DFT results

r2SCAN+rVV10 gives SnNb₂Se₄ in R3̄m, No. 166 (remark: the magnetic order is undecided) a largest atomic moment of 0.06 μB, a magnetisation of 0.02 T, a size of the spin polarisation at Fermi level of 29 % and a lead of parallel spins over the best other order of 0.4 meV per magnetic atom.
DFT-PBEsol gives TaMoN2 in Pmm2 a lowest optical phonon at the zone centre (negative if imaginary) of 175.7 cm⁻¹, an electron-phonon coupling constant λ of 0.498 and an electrons' mean free path at 300 K of 6.245 nm.
WC gives NbW₃Ge₂Si₆ in Cm, No. 8 a calculated band gap of 0.00 eV.
DFT-r2SCAN predicts that NaHF₂ in I4/mcm, No. 140 has a calculated band gap of 7.86 eV.
PBEsol+DMFT at 1200 K predicts that Y₃CrO₆ in R3, No. 146 (double counting: following, kelvin: 1200) has a magnetic ions' share of the states at the poorer edge of the gap by DMFT, taken as 0 if there is no gap or a wide band sets it of 77 %.
Boltzmann equation in r2SCAN predicts that LiSi₂As₃ in Cmc2₁, No. 36 (temperature: 300, grain: 50) has a mean lattice thermal conductivity at 300 K by the Boltzmann equation in r2SCAN of 15.16 W/(m K), a lattice thermal conductivity in its worst direction at 300 K by the Boltzmann equation in r2SCAN of 14.66 W/(m K), a ratio of the best direction's lattice thermal conductivity to the worst's at 300 K by the Boltzmann equation in r2SCAN of 1.10, a mean width of the phonons, as a share of their frequency, at 300 K by the Boltzmann equation in r2SCAN of 0.5 %, a share of the lattice thermal conductivity that is tunnelling between modes at 300 K by the Boltzmann equation in r2SCAN of 1 % and a lattice thermal conductivity in r2SCAN at 300 K in grains of 50 nm of 5.6 W/(m K).
DFT-PBEsol predicts that NaZnSb in P4/nmm, No. 129 (biaxially strained by +2% in the (001) plane, cell otherwise fixed) has a mean distance to the nearest neighbour of 2.930 Å, a shortest distance from Zn to its first shell of neighbours of 2.767 Å and a longest distance from Zn to its first shell of neighbours of 2.767 Å.
In experiments on RbF (Fm-3m), the Poisson's ratio is 0.299 (rock salt, 295 K, Hill average of single-crystal constants, ultrasonic pulse), the longitudinal speed of sound is 3.416 km/s (rock salt, 295 K, Hill average of single-crystal constants, ultrasonic pulse), the transverse speed of sound is 1.828 km/s (rock salt, 295 K, Hill average of single-crystal constants, ultrasonic pulse) and the Debye temperature is 224 K (from elastic constants). DFT-PBE gives B1 RbF a Poisson's ratio (Hill average) of 0.274, a longitudinal speed of sound in a polycrystal of 3.415 km/s, a transverse speed of sound in a polycrystal of 1.904 km/s and an elastic Debye temperature of 219.9 K.
PBE0@PBE predicts that CsRbClI in P4mm, No. 99 has a calculated smallest direct gap of 5.920 eV.
rSCAN predicts that hcp Hf in P63/mmc has a density of states within about 0.2 eV of the Fermi level of 0.649 states/eV per atom and a mean Fermi velocity of 4.652 10⁵ m/s.
As measured, NbC (Fm-3m) has a bulk modulus of 300 GPa (room-temperature experiment of Brown et al. 1966). PET-OMAD-S (machine-learned potential) predicts that rock-salt NbC in Fm-3m has a bulk modulus of 265 GPa.
Experimentally, NbN (δ, cubic, Fm-3m) has a band gap of 0 eV (a metal, no gap). DFT-r2SCAN predicts that NbN in F4̄3m, No. 216 has a calculated band gap of 0.00 eV.